* Al6As5Sb in P3m1, No. 156, +1.5% biaxial strain parallel to (0001): PBEsol (remark: without LO-TO splitting) maximum zone-center phonon frequency (no LO-TO splitting) 374 1/cm
* CsHgBiF6 in P312: HISS (remark: without LO-TO splitting) maximum zone-center phonon frequency (no LO-TO splitting) 434 1/cm
* HgMnS2 in R-3m: r2SCAN (remark: has imaginary modes; without LO-TO splitting) maximum zone-center phonon frequency (no LO-TO splitting) 377 1/cm
* CuCr2MnN in P4/mmm, No. 123: r2SCAN (remark: without LO-TO splitting) maximum zone-center phonon frequency (no LO-TO splitting) 605 1/cm
* Bi2Sr3Se6 in R-3m, No. 166: r2SCAN+rVV10 (remark: without LO-TO splitting) maximum zone-center phonon frequency (no LO-TO splitting) 203 1/cm
* PbTaP in P4/nmm, No. 129: PET-MAD-S 1.6 (machine-learned potential) (remark: without LO-TO splitting) maximum zone-center phonon frequency (no LO-TO splitting) 313 1/cm
* Sn2C in I-4m2, No. 119: PBEsol (remark: without LO-TO splitting) maximum zone-center phonon frequency (no LO-TO splitting) 602 1/cm
* MoCs2F5 in P4/mmm, No. 123, -1.5% biaxial strain parallel to (001): PBEsol (remark: not the ground state; without LO-TO splitting) maximum zone-center phonon frequency (no LO-TO splitting) 505 1/cm
* ordered Zr0.5Ti0.5Se2 in P2/m, No. 10: rVV10 (remark: without LO-TO splitting) maximum zone-center phonon frequency (no LO-TO splitting) 264 1/cm
* MoNa3O3F3 in R3, No. 146: PBEsol (remark: without LO-TO splitting) maximum zone-center phonon frequency (no LO-TO splitting) 900 1/cm
* SnAg4P10 in R3m, No. 160: r2SCAN (remark: without LO-TO splitting) maximum zone-center phonon frequency (no LO-TO splitting) 484 1/cm
* MgAu2SiSeTe3 in P1, No. 1: PET-MAD-S 1.6 (machine-learned potential) (remark: without LO-TO splitting) maximum zone-center phonon frequency (no LO-TO splitting) 387 1/cm
* PbS in P63mc: r2SCAN+rVV10 (remark: without LO-TO splitting) maximum zone-center phonon frequency (no LO-TO splitting) 248 1/cm [observed: PbS (Fm-3m): highest zone-centre phonon = 65.04 cm⁻¹ (300 K, zone-centre TO phonon)]
* Hg5S2Se2Te in Imm2, No. 44: PBEsol (remark: without LO-TO splitting) maximum zone-center phonon frequency (no LO-TO splitting) 234 1/cm
* MoZrS4 in Pmmn, No. 59: r2SCAN+D3(BJ) (remark: without LO-TO splitting) maximum zone-center phonon frequency (no LO-TO splitting) 395 1/cm
* SnGe3O8 in C2/m: r2SCAN (remark: without LO-TO splitting) maximum zone-center phonon frequency (no LO-TO splitting) 828 1/cm